Calculated properties

orthorhombic perovskite lanthanum scandate, (001)-plane biaxial strain: +1.6%, cell clamped out of plane by evGW0@PBEsol => calculated lowest direct bandgap 7.197 eV; vs experiment: unstrained LaScO3 (Pnma): band gap = 6.0 eV (onset of optical conductivity)
ordered Sn0.5Ge2.5N4 [F-43m, No. 216], ε_biax = -1.6% in the (001) plane by WC => calculated lowest direct bandgap 1.897 eV